formula  symmetry  system  theory  average volume per atom [A^3/atom]  measured
AgAu  P4/nmm  2 + 2 superlattice  DFT (r2SCAN)  17.6  -
CoPt2AgAl4  Pmmm  -  DFT (r2SCAN)  14.1  -
Nb2AlC  R3m  -  SevenNet-0 (machine-learned potential)  14.8  -
ordered HgTe0.5Se0.5  P-4m2  -  optB88-vdW  32.1  -
KBiSe2  R-3m  -  vdW-DF-cx  29.9  volume = 30.22 Å³/atom (298 K, diffraction)
ordered Hg0.25Zn0.75Se0.5Te0.5  R3m  -1% uniaxial strain along [1-100]  PBEsol+D3  26.4  -
ordered Ti2Ru3BiSb0.5As0.5  Cm  -3% biaxial strain in the (001) plane  DFT (r2SCAN)  16.4  -
CaFeN2  I-42d  -  DFT (r2SCAN)  12.4  -
La2Pt5Ga4  Fmmm  -  DFT (r2SCAN)  19.4  -
Ba2PdZn5  Cmcm  -  DFT (r2SCAN)  23.1  -
MgGa2SiN4  I-42m  +1.5% biaxial strain in the (001) plane  DFT (PBEsol)  11.1  -
Si5CGe4  I-4m2  at 3 GPa  rMS-RPBEl  18.3  -